Calculated properties

formula & symmetry & system & functional & calculated E$_{gap}$ [eV] & measured \\
\hline
LiCuS & P4/nmm & - & r2SCAN+rVV10 & 1.58 & LiCuS (phase not stated): optical gap = 2.0 eV (assuming indirect transition, sputtered film, optical transmission and reflection) \\
BaMg2RhH8 & P-3m1 & - & r2SCAN+rVV10 & 0.00 & - \\
K$_2$NaCuH$_6$ & I4/mmm & - & hybrid DFT (HSE06) & 2.43 & - \\
Li$_3$In$_2$ & R$\bar{3}$m & sheared by +4.5% between the [1$\bar{1}$00] and [0001] axes & DFT (PBE) & 0.00 & - \\
NiAs-type ZrTe & P6$_3$/mmc & - & r2SCAN+D4 & 0.00 & - \\
NaRuP3 & P213 & - & r2SCAN+rVV10 & 1.19 & - \\
BaScInBr$_6$ & P2$_1$ & - & hybrid DFT (HSE06) & 3.48 & - \\
K$_2$Sr(O$_2$)$_2$ & I$\bar{4}$2d & - & DFT (r2SCAN) & 3.03 & - \\
Y$_2$CAs & I$\bar{4}$2d & - & DFT (r2SCAN) & 0.00 & - \\
NaNO2 & Imm2 & (010) surface, 8.1 Å film & DFT (r2SCAN) & 2.14 & bulk NaNO2 (Imm2): optical gap = 3.22 eV (77 K, optical absorption onset) \\
LuSeF & Pnma & - & DFT (r2SCAN) & 3.34 & - \\
Al2AsSb & P-4m2 & -0.75% biaxial strain in the (001) plane & hybrid DFT (HSE06) & 1.33 & - \\
Li$_2$SrGeTe$_4$ & I$\bar{4}$2m & - & r2SCAN+rVV10 & 0.32 & - \\
Sr$_2$SiSe$_4$ & Pnma & - & HSEsol & 3.37 & - \\
cubic double perovskite Sr$_2$AlSbO$_6$ & - & - & DFT (r2SCAN) & 3.14 & - \\
Ca$_2$BN$_2$(N$_3$) & C2/m & - & hybrid DFT (HSE06) & 3.91 & - \\
Rb$_2$Br$_3$ClF$_2$ & I4mm & - & hybrid DFT (HSE06) & 3.11 & - \\
MgCN$_2$ & R$\bar{3}$m & start: r²SCAN & GW (G₀W₀@r2SCAN) & 6.74 & - \\
ScAlN$_2$ & P3m1 & ε$_{biax}$ = -3% in the (0001) plane & hybrid DFT (HSE06) & 4.30 & - \\
RbCrS2 & R-3m & - & hybrid DFT (HSE06) & 2.47 & - \\
NaLi$_3$N$_4$ & Pmmm & - & DFT (r2SCAN) & 0.00 & - \\
BaClF & P2$_1$3 & - & r2SCAN0 & 8.31 & - \\
KHSe & R3m & - & hybrid DFT (HSE06) & 3.79 & - \\
Cs$_4$Na$_3$Ac$_7$O$_{14}$ & R3m & start: r²SCAN & GW (G₀W₀@r2SCAN) & 4.93 & - \\